V3Te4 (C2/m): theory against experiment

Volume: calculated: r2SCAN+rVV10 23.86 Å³/atom; PBEsol 21.04 Å³/atom; r2SCAN 24.52 Å³/atom; PBE 23.34 Å³/atom; LDA 21.09 Å³/atom | experiment: 22.29 Å³/atom (diffraction)
Heat capacity at 300 K: calculated: r2SCAN, quasi-harmonic to first order, at constant pressure, with the electrons' part, if any 175 J/(K mol V3Te4) | experiment: 181 J/(mol K) (heat capacity, 298.15 K, calorimetry)